DFT results

Within DFT (r2SCAN), the (100) surface of PdGe2 (Fm-3m) (ending in half a plane of Pd over 2 Ge) is found to have a mean tensile surface stress (τ_11 + τ_22)/2 of 0.6 N/m.
When ZrB12 (Fm-3m) is measured, the bulk modulus is 234 GPa (from elastic constants measured at low temperature). zirconium dodecaboride (Fm-3m) was studied in DFT (r2SCAN), where its incompressibility equals 239 GPa.